Calculated properties

Crystal  Symmetry  Case  experimental value  Theory  Remark  Result
Pmn21 Cu2ZnSiS4(010) on Fd-3m Ge(111)  -  -  -  r2SCAN+rVV10  -  interfacial work of separation 0.854 J/m²; shortest nearest-neighbour distance across the interface 2.38 Å; interface dipole -0.312 eV
PaPuBr5  P21/m  -  -  r2SCAN+rVV10  -  E$_{coh}$ 4.28 eV per atom; ρ$_{calc}$ 6.83 g cm⁻³; SOC-corrected formation energy -1.670 eV per atom
triclinic Sr$_2$P$_2$TeO$_9$  #2  -  -  DFT-r2SCAN  -  principal EFG component V$_{zz}$ at the Te site -51.3 ×10²¹ V/m²; asymmetry parameter of the electric field gradient at Te 0.11
monoclinic PHF$_4$  #14  -  -  r2SCAN+rVV10  -  minimum optical phonon frequency at q = 0 24 cm^-1; maximum phonon frequency ω$_{max}$ at Γ (with NAC) 2632 cm^-1
monoclinic GaNbO$_4$  #14  -  GaNbO4 (C2): volume 12.59 Å³/atom (diffraction)  DFT-r2SCAN  -  atomic volume 10.9 Å³ per atom
cubic NaCuTe  #216  -  -  r2SCAN+rVV10  -  ρ$_{calc}$ 5.59 g cm⁻³; E$_{hull}$ (compound itself excluded from the hull) 95 meV atom⁻¹; E$_{coh}$ 3.09 eV per atom
monoclinic Ta$_2$Nb$_2$CN$_3$  #8  -1% uniaxial strain along [100]  -  DFT-r2SCAN  -  lattice constant a 12.10 Å; lattice parameter b 3.002 Å; length of lattice vector c 5.184 Å; ρ$_{calc}$ 11.68 g cm⁻³; average distance from each atom to its closest neighbor 2.190 Å; shortest bond length from Ta to its first coordination sphere 2.182 Å
SiO$_2$-Al$_2$O$_3$-P$_2$O$_5$ glass (molar ratio 78:17.1:4.9)  -  -  -  DFT-r2SCAN  a learned potential made the glass  static k value 4.818
rhombohedral RbSmS$_2$  #166  -  -  r2SCAN+rVV10  4f moments left out  net magnetic moment μ 0.00 Bohr magnetons per atom
tetragonal Ti$_{10}$Mo$_6$N$_{15}$  #123  -  -  DFT-r2SCAN  -  ρ$_{calc}$ 6.85 g cm⁻³; E$_{coh}$ 6.27 eV per atom; DOS at the Fermi level 0.38 per eV per atom
monoclinic Re$_2$SbO$_6$  #15  mobile holes (h⁺)  -  r2SCAN+SOC  The undoped crystal's own electrons and holes change the coefficient by 10 μV/K or more up to 10²¹ per cm³ at 300 K, up to 10²¹ at 600 K and up to 10²¹ at 900 K, and the second set's often at heavier doping and lower temperature too. Those values, of which some even have their sign reversed, hang on the overlap, and on giving electrons and holes the same relaxation time. r2SCAN can close a real gap. HSE06 gives these bands no gap  Seebeck coefficient S at T = 900 K and doping concentration 1e+18 cm⁻³ -14 uV/K; Seebeck coefficient S at T = 900 K and doping concentration 1e+19 cm⁻³ -14 uV/K; Seebeck coefficient S at T = 900 K and doping concentration 1e+20 cm⁻³ -15 uV/K; Seebeck coefficient S at T = 900 K and doping concentration 1e+21 cm⁻³ -24 uV/K
trigonal TlVSbI$_6$  #149  -  -  r2SCAN+U+rVV10 shifted to the HSE06 gap  -  theoretical absorption onset relative to the band gap 0.13 eV; direct-transition absorption onset at α = 10 × 10⁴ cm⁻¹ 2.80 eV; 589 nm absorption coefficient due to k-conserving transitions 0.00 per μm; ideal solar conversion efficiency of a 0.5 micron thick PV cell without phonon-assisted absorption 10.7 %
C54 RuAl$_2$  -  -  -  DFT-r2SCAN  -  root-mean-square displacement of ruthenium atoms along a at 298 K 0.057 Å; √⟨u_b²⟩ of Ru at 298 K 0.053 Å; rms thermal displacement of Ru atoms parallel to c at 298 K 0.051 Å; root-mean-square displacement of aluminum atoms along a at 298 K 0.069 Å; √⟨u_b²⟩ of Al at 298 K 0.073 Å; rms thermal displacement of Al atoms parallel to c at 298 K 0.066 Å
CdZn4Te4S  Imm2  V on Zn's site, site 4d at 0 0.41 0.05, in the growth that favours it most  -  r2SCAN+rVV10 with HSE06 band edges  further charges may be stable  defect formation energy at mid-gap 1.48 eV
anti-Ruddlesden-Popper Sr$_4$P$_2$O  #139  -  -  r2SCAN+rVV10  -  C11 126 GPa; C12 18.4 GPa; C13 27.1 GPa; C33 109 GPa; C44 32.7 GPa; C66 32.3 GPa
SrHfIr2Al  I-4m2  -  -  DFT-r2SCAN  -  theoretical band gap including spin-orbit coupling 0.00 eV
LuBiO4  P2/c  -  -  DFT-r2SCAN  -  distance between the nearest bismuth and oxygen atoms 2.04 Å; distance between the nearest lutetium and oxygen atoms 2.29 Å
orthorhombic Sc$_3$ZnN  #65  -  -  DFT-r2SCAN  -  imaginary dielectric function ε$_2$ (interband only) at 3 eV 9.0; imaginary dielectric function ε$_2$ (interband only) at 5 eV 9.8
tetragonal BaCa$_2$SbP  #99  at 600 K  -  r2SCAN+rVV10  -  phonon thermal conductivity 1.2 W/mK; κ$_L$ (isotopically pure) 1.2 W/mK; κ$_L$ at 100 nm grain size 0.99 W/mK; lattice thermal diffusivity 1.2 mm²/s; heat capacity at constant volume (C$_v$) 1.08 MJ/(m³ K); heat-capacity-weighted anharmonic phonon linewidth as a percentage of frequency 5.1
monoclinic AsP$_3$O$_9$  #9  -  -  DFT-r2SCAN  -  distance between the nearest phosphorus and oxygen atoms 1.47 Å; distance between the nearest arsenic and oxygen atoms 1.89 Å
monoclinic Ca$_2$Ge$_3$O$_8$  #12  antisite Ge on the Ca sublattice ($\mathrm{Ge_{Ca}}$)  -  DFT-HSE06  further charges may be stable  (2+/+) defect level above the top of the valence band 2.43 eV; (2+/+) defect level below the bottom of the conduction band 2.63 eV; (+/0) defect level above the top of the valence band 2.45 eV; (+/0) defect level below the bottom of the conduction band 2.61 eV
triclinic Co$_2$BPSe$_6$  #2  -  -  r2SCAN+rVV10  -  theoretical band gap 0.89 eV
rhombohedral Na$_2$Pt$_3$Sb  #166  -  -  DFT-r2SCAN  -  atomic volume 19.0 Å³ per atom
tetragonal CaY$_2$O$_2$  #139  -  -  r2SCAN+rVV10  -  absorption cross section per particle volume (C$_{abs}$/V) for a small sphere immersed in water, 400 to 700 nm 39 μm²/μm³; absorption cross section per particle volume (C$_{abs}$/V) for a small sphere immersed in water, 700 to 1350 nm 23 μm²/μm³